compound  symmetry  system  theory  remark  result  expt.
Mn$_4$O$_7$  P$\bar{1}$  -  r2SCAN+U shifted to the HSE06 gap  -  theoretical absorption onset energy minus bandgap 0.07 eV; threshold energy for direct absorption of 10 per micrometer 1.40 eV; absorption coefficient at 589 nm from direct transitions 33 per μm; ideal solar cell efficiency for a 0.5 μm thick absorber with direct absorption only 30.7 %  -
Ag$_2$K$_2$Se$_4$Zr  C222  -  hybrid DFT (HSE06)  -  theoretical direct band gap 2.70 eV; theoretical band gap including spin-orbit coupling 2.40 eV  -
AsBrHg$_3$S$_4$  P6$_3$mc  substitutional Bi on the Hg site, 1 out of 12  hybrid DFT (HSE06)  -  theoretical largest E$_g$ near the Fermi energy 1.946 eV; theoretical occupied-unoccupied gap 0.000 eV  undoped AsBrHg3S4 (P63mc): band gap = 2.43 eV (optical absorption)
As$_2$CoCuO$_7$  P1  -  r2SCAN+U  -  unsigned quadrupole coupling constant (QCC) of Co 98.1 MHz; highest-frequency Co NQR line 20.9 MHz  -
C$_8$H$_8$BF$_2$LiN$_2$O$_4$  P2$_1$/m  -  r2SCAN+rVV10  -  stiffness matrix element C$_{46}$ 1.9 GPa  -
Ba$_2$Nb$_2$O$_7$  C2/m  p-type carriers  HSE06 with spin–orbit coupling  -  S (900 K, doping 1e+18 cm⁻³) 815 μV/K; S (900 K, doping 1e+19 cm⁻³) 617 μV/K; S (900 K, doping 1e+20 cm⁻³) 419 μV/K; S (900 K, doping 1e+21 cm⁻³) 224 μV/K  -
beta-Mg2P2O7  C2/m  -  DFT (r2SCAN)  without LO-TO splitting  highest-frequency Γ mode without LO–TO splitting 1142 1/cm  -
Br$_6$PbPmTl  P$\bar{3}$1c  -  r2SCAN+rVV10  -  enthalpy of formation -1.5 eV atom⁻¹  -